Simulation summary

1. D022 VAl$_{3}$: r2SCAN + SOC (remark: The undoped crystal's own electrons and holes change the coefficient by 10 μV/K or more up to 10²¹ per cm³ at 300 K, up to 10²¹ at 600 K and up to 10²¹ at 900 K, and the second set's often at heavier doping and lower temperature too. Those values hang on the overlap, and on giving electrons and holes the same relaxation time. HSE06 gives these bands no gap) undoped electrical conductivity over relaxation time along the a axis at 300 K 24 ×10¹⁸ per Ω m s, undoped electrical conductivity over relaxation time along the a axis at 600 K 32 ×10¹⁸ per Ω m s, undoped electrical conductivity over relaxation time along the a axis at 900 K 40 ×10¹⁸ per Ω m s, undoped electrical conductivity over relaxation time along the c axis at 300 K 33 ×10¹⁸ per Ω m s, undoped electrical conductivity over relaxation time along the c axis at 600 K 42 ×10¹⁸ per Ω m s, undoped electrical conductivity over relaxation time along the c axis at 900 K 51 ×10¹⁸ per Ω m s
2. Ni$_{4}$Sn$_{5}$Ge$_{3}$ [P$\bar{4}$3m, #215], +2.4% uniaxial strain parallel to [001]: r2SCAN softest optical mode frequency at q = 0 (negative if unstable) 56.51 cm^-1
3. CoMn$_{2}$Te$_{4}$ [C2/m, #12]: r2SCAN absolute local spin moment on Co including SOC 1.51 Bohr magnetons, absolute local spin moment on Mn including SOC 4.06 Bohr magnetons, net spin magnetic moment including spin–orbit interaction 9.21 μB per formula unit
4. BaFe$_{2}$C$_{2}$ [I4/mmm, #139]: r2SCAN formation energy 0.08 eV per atom
5. ferroelectric orthorhombic HfO$_{2}$, defect pair of an interstitial H atom and an O vacancy: PBE0 (remark: the atom fills the vacancy) transition level (3+/1+) above E$_{v}$ 2.77 eV, transition level (1+/1-) above E$_{v}$ 5.44 eV
6. TiPtGe [P-6m2]: PBEsol (remark: without LO-TO splitting) ω$_{max}$(Γ) 249 cm^-1
7. Zr$_{5}$C$_{4}$O [Immm, #71]: PBEsol (remark: without LO-TO splitting) ω$_{max}$(Γ) 607 cm^-1
8. LaOSe [Cmce]: r2SCAN elastic constant C$_{11}$ 128 GPa, elastic constant C$_{12}$ 53.8 GPa, elastic constant C$_{13}$ 53.7 GPa, elastic constant C$_{22}$ 159 GPa, elastic constant C$_{23}$ 65.8 GPa, elastic constant C$_{33}$ 161 GPa
9. Hf$_{4}$CoRh$_{3}$ [I4/mmm, #139]: r2SCAN principal component of the electric field gradient at the hafnium site 1.46 ×10²¹ V/m², asymmetry parameter of the electric field gradient at Hf 0.95, modulus of the hafnium nuclear quadrupole coupling e²Qq/h 119 MHz, frequency of the uppermost Hf NQR line 23.0 MHz, principal component of the electric field gradient at the cobalt site -0.57 ×10²¹ V/m², asymmetry parameter of the electric field gradient at Co 0.18
10. Fddd TiSi2(001) on Fm-3m Li3Sb(111): r2SCAN+rVV10 minimum interfacial distance 2.38 Å, interface dipole Δ 1.37 eV
11. TlCuPSe$_{3}$ [P2$_{1}$/c, #14]: r2SCAN shifted to the HSE06 gap calculated E$_{onset}$ − E$_{g}$ 0.08 eV, photon energy hν at the 10 per micron onset of direct absorption 2.75 eV, 589 nm absorption coefficient due to k-conserving transitions 0.00 per μm, limiting efficiency of a 0.5-micrometre-thick solar cell based on the direct absorption spectrum 10.9 %
12. DyNiP [P6$_{3}$/mmc, #194]: r2SCAN (remark: without LO-TO splitting) ω$_{max}$(Γ) 354 cm^-1
13. K3GaO3 [C2/m]: r2SCAN frequency of the strongest Raman-active phonon 649 cm^-1, % of total integrated Raman intensity in the dominant peak 31, Raman scattering efficiency of the most intense mode 36 ×10⁻⁹ per cm per sr, spectrally integrated Raman efficiency (all bands) 120 ×10⁻⁹ per cm per sr, average electronic dielectric constant 2.76
14. Cs$_{2}$HfF$_{6}$ [P$\bar{3}$m1, #164]: r2SCAN+D3 a 6.351 Å, lattice constant c 4.940 Å [experiment: a = 6.39, c = 5 Å (diffraction)]
15. NiCo(TeO$_{3}$)$_{2}$ [C2, #5]: r2SCAN+U effective electron mass at 6° to the a* axis 1.0 m₀, electron effective mass along b 1.1 m₀, effective electron mass at 6° to the c direction 1.1 m₀
16. CaCTeO$_{5}$ [Pbca, #61], for T = 600 K: r2SCAN median mean free path (MFP) of heat-conducting phonons 8.8 nm, median speed of heat-carrying phonons 2.6 km s⁻¹, median phonon scattering time for heat-carrying modes 3.2 ps
17. SrHfSi₃O₉ [P-6c2, #188], hafnium-on-silicon antisite defect (HfSi): r2SCAN with HSE06 band edges ZPL (e⁻ capture at q = +1) 5.55 eV, Franck–Condon relaxation energy on electron trapping by the +1 charge state 1.70 eV, ⟨ħω⟩ (e⁻ capture, initial q = +1) 63 meV, classical barrier for nonradiative electron capture in the +1 charge state 2.17 eV, luminescence peak if a centre of charge +1 captures an electron radiatively 3.84 eV, emission linewidth at 300 K for electron capture by the +1 charge state 0.84 eV
18. HfTi$_{3}$N$_{4}$ [Cmmm, #65]: r2SCAN+rVV10 total magnetic moment per atom 0.00 Bohr magnetons per atom
19. Sc$_{5}$Co$_{4}$Rh [P4/mmm, #123]: r2SCAN R(450 nm) 46 %, R(550 nm) 46 %, R(633 nm) 46 %, R(650 nm) 47 %
20. BaLaN [P4/nmm, #129]: HSE12s (remark: doubtful: differences from other cells or methods may come from unequal k-meshes, smearings or other settings) softest optical mode frequency at q = 0 (negative if unstable) 23.75 cm^-1
21. cubic Lu$_{2}$O$_{3}$ (110)/cubic C (110) stack: r2SCAN+rVV10 with HSE06 band edges valence-band edge of Lu$_{2}$O$_{3}$ above that of C -1.44 eV, conduction-band edge of Lu$_{2}$O$_{3}$ above that of C -1.03 eV
22. rubidium copper indium fluoride (RbCuInF₆) [Imma, #74]: r2SCAN shifted to the HSE06 gap photon energy hν at the 1 per micron onset of direct absorption 4.64 eV, calculated E$_{onset}$ − E$_{g}$ 0.16 eV, photon energy hν at the 10 per micron onset of direct absorption 6.11 eV, 589 nm absorption coefficient due to k-conserving transitions 0.00 per μm, limiting efficiency of a 0.5-micrometre-thick solar cell based on the direct absorption spectrum 0.0 %
23. Ca$_{2}$PdAuAs$_{2}$ [P$\bar{6}$m2, #187]: r2SCAN G 30.9 GPa, Young's modulus (Y) 81.0 GPa, Poisson's ratio σ 0.31, ρ$_{calc}$ 6.72 g/cc, inverse volume compressibility 64.8 GPa, universal anisotropy index A^U 0.74
24. Ba2CuO4 [I4/mmm]: r2SCAN position of the reflectivity dip 580 nm, reflectance at the local minimum of the reflection spectrum 38 %